Calculated properties

Within r2SCAN+rVV10, ZnAl₂Te₄ (zinc aluminum telluride) [Fd3̄m, #227] is found to have a conduction-band effective mass of 0.47 m0.

Within HSE06, wolframite-type NiWO₄ (biaxially strained by +3% in the (100) plane, cell otherwise fixed) (remark: not the ground state) is found to have a net spin moment of 0.33 μB per atom.

Within r2SCAN+rVV10 with HSE06 band edges, a cubic ZnS (110)/ZnGa₂Se₄ (100) stack is found to have a band offset VBM(ZnS) − VBM(ZnGa₂Se₄) of 0.433 eV and a band offset CBM(ZnS) − CBM(ZnGa₂Se₄) of 1.41 eV.

ZnSe (001) contacted by Ti₂Ga₃ was studied in r²SCAN, where its interface energy equals 0.37 J/m2.

In experiments on Tl2SnTe5 (phase not stated), the band gap is 0.25 eV (Seebeck curve shape). Tl2SnTe5 [I4/mcm] was studied in HSE06, where its computed minimum direct energy gap equals 0.31 eV, its computed E_g (with SOC) equals 0.20 eV and its computed min. direct gap (incl. SOC) equals 0.23 eV.

Within optB88-vdW, InGa₂BSb₄ [R3m, #160] (remark: doubtful: it includes the strain energy of another functional's geometry) is found to have a heat of formation of 0.16 eV/atom.

In experiments on unstrained GaAs (F-43m), the volume is 22.59 Å³/atom (diffraction). Within GFN1-xTB (tight binding), WZ GaAs ((112̄0) in-plane biaxial strain of +1.5%) is found to have a V/N of 24.6 Å^3/atom.

Conduction electrons in BaTiV₂O₈ (barium titanium vanadium oxide) [P3̄m1, #164] was studied in r2SCAN with spin–orbit coupling, where its peak τ-scaled power factor σS²/τ at 300 K equals 11 ×10¹⁰ W/(m K² s), its peak τ-scaled power factor σS²/τ at 600 K equals 25 ×10¹⁰ W/(m K² s) and its peak τ-scaled power factor σS²/τ at 900 K equals 35 ×10¹⁰ W/(m K² s).

Ti₆C (titanium carbide) [Cmmm, #65] was studied in HSE06, where its heat of formation equals -0.26 eV/atom.

Zn5SeTe4 [I-4] was studied in WC, where its heat of formation equals -0.34 eV/atom.

the Ni₃Sn₄ (001)/InGaSb₂ (001) [zincblende (100)] interface was studied in r2SCAN+rVV10 (remark: this method failed a lab check: work of separation), where its work per unit area to separate the interface into two free surfaces equals 1.20 J/m2.

Within r2SCAN+rVV10, Pt₂SnS₆ (platinum tin sulfide) [C2/m, #12] (temp. 300 K) is found to have a cubic anharmonic force as a percentage of the harmonic force at classical thermal displacements of 14, a Γ_4ph as a percentage of Γ_total for heat-carrying phonons of 5 and a percentage of κ_lat carried by phonon coherences of 0.00.

Within r2SCAN with spin–orbit coupling, Ta₆NbFe₅ intermetallic [Immm, #71] is found to have a magnetic hardness parameter √(K/(μ₀M_s²)) of 2.56, an upper limit of the energy product of 17 kJ/m³ and a net spin magnetization of 0.29 T.

C6H8MnN10O2 [Aea2] was studied in r2SCAN+rVV10, where its elastic stiffness constant C44 equals 8.1 GPa, its elastic stiffness constant C55 equals 27.7 GPa and its elastic stiffness constant C66 equals 16.7 GPa.

Ag₂WSe₄ (silver tungsten selenide) [I4̄2m, #121] was studied in r2SCAN+rVV10, where its elastic stiffness constant C11 equals 69.3 GPa, its elastic stiffness constant C12 equals 12.6 GPa, its elastic stiffness constant C13 equals 14.1 GPa, its elastic stiffness constant C33 equals 24.3 GPa, its elastic stiffness constant C44 equals 13.3 GPa and its elastic stiffness constant C66 equals 10.3 GPa.

Holes in ullmannite-type IrSbSe [P2₁3, #198] was studied in HSE06 with spin–orbit coupling, where its Seebeck coefficient at 900 K and a carrier concentration of 1e+18 cm⁻³ equals 696 uV/K, its Seebeck coefficient at 900 K and a carrier concentration of 1e+19 cm⁻³ equals 498 uV/K, its Seebeck coefficient at 900 K and a carrier concentration of 1e+20 cm⁻³ equals 304 uV/K and its Seebeck coefficient at 900 K and a carrier concentration of 1e+21 cm⁻³ equals 132 uV/K.

Within r²SCAN, Lu₂OsAg intermetallic [Fm3̄m, #225] is found to have a reflectance (λ = 450 nm) of 46 %, a reflectance (λ = 550 nm) of 47 %, a reflectance (λ = 633 nm) of 54 % and a reflectance (λ = 650 nm) of 57 %.

An ultrathin sheet of Hf₃TiS₈ (hafnium titanium sulfide) [R3̄m, #166] (2-layer) was studied in HSE06+D3, where its surface electron affinity χ equals 5.32 eV.

Sr4FeSnO8 [P4/mmm] was studied in r2SCAN+U, where its Sr 4d PDOS at E_F (states/eV/Sr atom) equals 0.003, its Fe 3d PDOS at E_F (states/eV/Fe atom) equals 0.12, its Sn 5s PDOS at E_F (states/eV/Sn atom) equals 0.00, its Sn 5p PDOS at E_F (states/eV/Sn atom) equals 0.00 and its O 2p PDOS at E_F (states/eV/O atom) equals 0.052.

Ac2U2O7 [Fd-3m] was studied in r2SCAN+U, where its energy above the hull (EAH) equals 0.0 meV per atom and its ρ_calc equals 9.28 g/cc.

Within r²SCAN, NiRh₄ intermetallic [I4/m, #87] is found to have an elastic stiffness constant C11 of 412 GPa, an elastic stiffness constant C12 of 169 GPa, an elastic stiffness constant C13 of 198 GPa, an elastic stiffness constant C33 of 381 GPa, an elastic stiffness constant C44 of 168 GPa and an elastic stiffness constant C66 of 146 GPa.

Within r²SCAN, BiGaRh₂S₆ (bismuth gallium rhodium sulfide) [P2₁/m, #11] is found to have a shear modulus of elasticity of 33.4 GPa, an E of 84.5 GPa, a lateral contraction ratio ν of 0.26, a ρ_calc of 5.61 g/cc, a B of 56.0 GPa and a universal elastic anisotropy (A_U) of 1.0.

Within r2SCAN+rVV10 with HSE06 band edges, a Sr-site vacancy in Rb₂SrThS₄ (rubidium strontium thorium sulfide) [P2/m, #10] (remark: further charges may be stable) is found to have a luminescence band width at 300 K for capture of an electron by the defect with charge -1 of 0.46 eV.

Within r2SCAN-L, WGe₂ (tungsten germanide) [Fddd, #70] is found to have a V/N of 15.4 Å^3/atom.

Within r2SCAN+rVV10, C₁₀H₁₂Cu₂N₁₀O₂ [P2₁/c, #14] is found to have an energy above the hull (EAH) of 234 meV per atom, a crystal binding energy relative to isolated atoms of 4.73 eV/atom and a ρ_calc of 2.04 g/cc.

Within r²SCAN, Ni₃PtGe₂ (nickel platinum germanide) [P4mm, #99] is found to have a bulk elastic modulus of 192 GPa.

Within HSE06 with spin–orbit coupling, holes in CuPt-type InGaP₂ is found to have a Seebeck coefficient at 600 K and a carrier concentration of 1e+18 cm⁻³ of 580 uV/K, a Seebeck coefficient at 600 K and a carrier concentration of 1e+19 cm⁻³ of 384 uV/K, a Seebeck coefficient at 600 K and a carrier concentration of 1e+20 cm⁻³ of 204 uV/K and a Seebeck coefficient at 600 K and a carrier concentration of 1e+21 cm⁻³ of 80 uV/K.

Within r²SCAN, Ni5S8 [F-43m] is found to have an unscreened Drude plasma frequency ħω_p of 2.16 eV, a lowest volume plasmon energy E_p of 22.02 eV, a plasmonic quality factor −ε_1/ε_2 at 633 nm of 0.17, a solar absorptance at zero transmittance of 46 %, a visible transmittance T_vis at a film thickness of 10 nm of 33 % and an average imaginary part of the interband relative permittivity (800–2500 nm) of 32.

Sr₃SiO [Imma, #74] was studied in r2SCAN with spin–orbit coupling (remark: The undoped crystal's own electrons and holes change the coefficient by 10 μV/K or more up to 10¹⁸ per cm³ at 600 K and up to 10¹⁹ at 900 K, and the second set's often at heavier doping and lower temperature too. Those values hang on the gap, and on giving electrons and holes the same relaxation time. r2SCAN usually makes a gap too narrow. HSE06 gives these bands a gap of 0.58 eV), where its undoped electrical conductivity over relaxation time along the c axis at 300 K equals 0.00085 ×10¹⁸ per Ω m s, its undoped electrical conductivity over relaxation time along the c axis at 600 K equals 0.10 ×10¹⁸ per Ω m s and its undoped electrical conductivity over relaxation time along the c axis at 900 K equals 0.66 ×10¹⁸ per Ω m s.

Within r²SCAN, HfNiP [P-6m2] is found to have a heat of formation of -1.16 eV/atom.

Within GW (G₀W₀@HSE06), CdSnSbAs [Cc, #9] is found to have a computed bandgap energy of 0.16 eV.

Within r2SCAN with HSE06 band edges, a F-for-S substitution in Cu₂ZnSnSeS₃ [P1, #1] (under growth conditions most conducive to the defect, on the 1a site at (0.86, 0.87, 0.23)) (remark: further charges may be stable) is found to have a defect formation energy at the valence band maximum (q = +1) of 0.67 eV, a defect formation energy at the valence band maximum (q = 0) of 1.50 eV, a defect formation energy at the valence band maximum (q = -1) of 2.20 eV and a defect formation energy at the valence band maximum (q = -2) of 4.17 eV.